Simulation summary

[r2SCAN] Sc4Ag3Al (#123): cell volume per atom = 19.8 A^3/atom
[HISS] GaAl3P3Sb (Cm), -2% uniaxial strain along [010]: cell volume per atom = 22.0 A^3/atom
[r2SCAN] MgNb2N4 (#122): cell volume per atom = 12.3 A^3/atom
[r2SCAN] epsilon-Ag3Sn (#59): cell volume per atom = 18.8 A^3/atom; vs experimental value: volume 18.49 Å³/atom (diffraction)
[rev-vdW-DF2] MgCd3Te4 (R3m): cell volume per atom = 35.7 A^3/atom
[HSE06] Ti2CuAl3 (#166): cell volume per atom = 15.2 A^3/atom
[r2SCAN] AlPaCl8 (#82): cell volume per atom = 29.3 A^3/atom
[r2SCAN] Mg2Nb2O7 (#2): cell volume per atom = 12.7 A^3/atom